Computed values

Within HSE06 + SOC, electrons in BaVO2(PO4) [P21/c] (remark: The electrons are so heavy that they may hop rather than move in bands, which the calculation assumes) is found to have a Seebeck coefficient at 900 K and a carrier concentration of 1e+18 cm⁻³ of -781 uV/K, a Seebeck coefficient at 900 K and a carrier concentration of 1e+19 cm⁻³ of -582 uV/K, a Seebeck coefficient at 900 K and a carrier concentration of 1e+20 cm⁻³ of -383 uV/K and a Seebeck coefficient at 900 K and a carrier concentration of 1e+21 cm⁻³ of -180 uV/K.
Within r²SCAN+rVV10, YNbPd$_2$Se$_5$ [P$\bar{1}$, no. 2] is found to have a mass density of 6.52 g/cm^3, an energy relative to competing phases of 102 meV atom⁻¹, an E$_{coh}$ of 4.72 eV atom⁻¹ and a Fermi-level density of states of 0.10 per eV per atom.
KRhO$_2$ [Fd$\bar{3}$m, no. 227] was studied in DFT (PBEsol), where its formation energy equals -1.12 eV atom⁻¹.
CaPuCl6 [R-3] was studied in r²SCAN+U, where its computed bandgap energy equals 1.50 eV.
Sr$_3$Co$_2$RhO$_9$ [C2, no. 5] was studied in r²SCAN+U, where its second-order elastic constant C$_{46}$ equals -28.3 GPa.
half-Heusler ZrNiSn [F-43m] (at 600 K) was studied in r2SCAN meta-GGA, where its lattice component of thermal conductivity (κ$_l$) equals 8.9 W m⁻¹ K⁻¹, its monoisotopic lattice thermal conductivity equals 9.3 W m⁻¹ K⁻¹, its lattice thermal conductivity κ$_L$ for 100 nm grains equals 6.7 W m⁻¹ K⁻¹, its lattice component of thermal diffusivity equals 4.1 mm²/s, its C$_V$ equals 2.14 MJ/(m³ K) and its mode-heat-capacity-weighted average anharmonic linewidth as a percentage of frequency equals 1.2.
ordered In$_{1.5}$Ga$_{0.5}$O$_3$ [Cm, no. 8] was studied in r2SCAN meta-GGA, where its formation energy equals -1.82 eV atom⁻¹.
ordered Ta$_{0.5}$Nb$_{1.5}$Ru [Cmmm, no. 65] was studied in r2SCAN meta-GGA, where its ω$_p$ equals 4.32 eV, its Fermi-surface rms average of v$_F$ equals 5.22 ×10⁵ m/s, its ρλ equals 15.0 ×10⁻¹⁶ Ω m², its smallest intraband plasma frequency equals 3.89 eV, its highest plasma frequency ω$_p$ in any direction equals 4.60 eV and its product of bulk resistivity and mean free path (ρ$_{0λ}$) along the optimal axis equals 12.7 ×10⁻¹⁶ Ω m².
Sr6Ru3O14 [P3] was studied in r2SCAN meta-GGA, where its mean phonon frequency equals 296 cm-1, its Debye temperature from the mean lattice vibrational frequency equals 567 K, its maximum phonon gap equals 79 cm-1, its energy of zero-point lattice vibrations equals 55.0 meV atom⁻¹ and its isochoric specific heat capacity (298 K) equals 0.446 kJ/(kg K).
Within r2SCAN meta-GGA, Ni$_6$RhGe [C2/m, no. 12] is found to have an average partial charge on nickel by Bader partitioning of 0.02 e, an average partial charge on rhodium by Bader partitioning of -0.30 e and an average partial charge on germanium by Bader partitioning of 0.15 e.
Within r2SCAN meta-GGA, L12 Cu3Al [Pm-3m] (at 600 K) is found to have a Λ$_{median}$ of heat-carrying phonons of 7.6 nm, a median group speed of heat-conducting phonon modes of 2.9 km/s and a τ$_{median}$ of heat-conducting phonons of 2.5 ps.
Within r²SCAN+rVV10, antifluorite Mg$_2$Si (110) with a rhombohedral CuRhO$_2$ (10$\bar{1}$4) overlayer is found to have a d$_{min}$ (film–substrate) of 1.74 Å.
BaFeSi4O10 [P4/nmm] was studied in r²SCAN+U, where its mean Fe spin magnetic moment including the spin polarization it induces equals 4 μ_B.
In experiments on U3O8 (Amm2), the band gap is 1.89 eV (film, UV-vis spectroscopy). hexagonal U$_3$O$_8$ was studied in HSE06 hybrid DFT (remark: doubtful), where its computed bandgap energy equals 0.00 eV.
Within r²SCAN with HSE06 band edges, the point defect $\mathrm{La_{Zn}}$ in ZnInGaO$_4$ [R3m, no. 160] (in the growth environment that most promotes this defect) (remark: further charges may be stable) is found to have a charge-state +1 formation energy (E$_F$ at the VB maximum) of -1.27 eV and a charge-state 0 formation energy (E$_F$ at the VB maximum) of 1.71 eV.
Within r²SCAN+rVV10, OsCs2I2Cl4 [I4/mmm] is found to have an electron mass m* in the basal (ab) plane of 6.8 m_e and a c-axis electron effective mass of 5.1 m_e.